DFT results

Formula  Space group  Case  Theory  Result  expt.
Cs2HF  P4/mmm, #123  -  DFT-LDA  elastic Debye temperature 167.8 K; energy of mixing from CsF and CsH in the Fm-3m structure 19.58 meV/atom  -
A15 V3Ir  Pm-3n  -  BLYP  volume 14.2 Å³/atom  volume 13.70 Å³/atom (diffraction)
Ca3O4H2  R-3m, #166  -  r2SCAN+rVV10  energy of formation -2.59 eV/atom  -
HfSiO4  I4_1/amd, #141  -  DFT (r2SCAN)  electronic permittivity by r2SCAN 3.69  HfSiO4 (phase not stated): electronic permittivity 3.8
Cd2Mg2Ca  P4/mbm, #127  -  DFT (PBE)  theoretical band gap 0.00 eV  -
CaGaSi  P-6m2  -  DFT (r2SCAN)  density 3.57 g/cm³; cohesive energy 3.73 eV/atom; states at Fermi level 0.29 per eV per atom  -
LiSbS2  Fdd2  -  DFT (r2SCAN)  hole mass in the heaviest direction 0.43 mₑ; density-of-states mass of the holes 0.30 mₑ; holes' distance to the next band at their edge 0.64 eV; holes' least distance to the next band, among the states near their edge 0.30 eV; greatest mass of either carrier in any direction 1.36 mₑ  -
ordered SnSe0.75S1.25  Cm, #8  isolated sheet, thickness of 2 layers  PBE+D3(BJ)  cleavage energy 0.36 J/m2  -